r²SCAN gives zircon gadolinium vanadate a V(300 K) of 13.84 Å^3/atom, a ρ(300 K) of 5.44 g/cm3 and a static bulk modulus of 132 GPa. Experimentally, GdVO4 (I41/amd) has a volume of 13.86 Å³/atom (293 K, diffraction), a density of 5.48 g/cm³ (zircon, single crystal) and a bulk modulus of 114.6 GPa (powder, ultrasonic measurements).